Crystal, Symmetry, System, Method, Remark, Result, experiment
Ni2Ga3, P-3m1, -, r²SCAN, -, mean atomic volume 14 Å³ per atom, volume 13.89 Å³/atom (diffraction)
FeP4, P2_1/c, -, r²SCAN, -, high-frequency relative permittivity 17.37; lowest optical phonon frequency 176 cm⁻¹; maximum zone-center phonon frequency with LO-TO splitting 529 cm⁻¹; average transverse effective charge of iron -4.73 e; greatest of the three principal refractive indices 4.27, -
Nb4VSn2Si, I4/mcm, He interstitial defect (He_i), PBE, -, E_bind (single He interstitial) -4.09 eV; excess volume of the cell with one added He atom over the pristine cell 9.1 Å3; ΔM_tot of the cell on adding one He atom 0.00 Bohr magnetons, -
ZnGeN2, R3m, "(11-20) surface, 6.4 Å film", LDA+U, doubtful: it includes the strain energy of another functional's geometry, surface energy σ 1.6 J/m2, -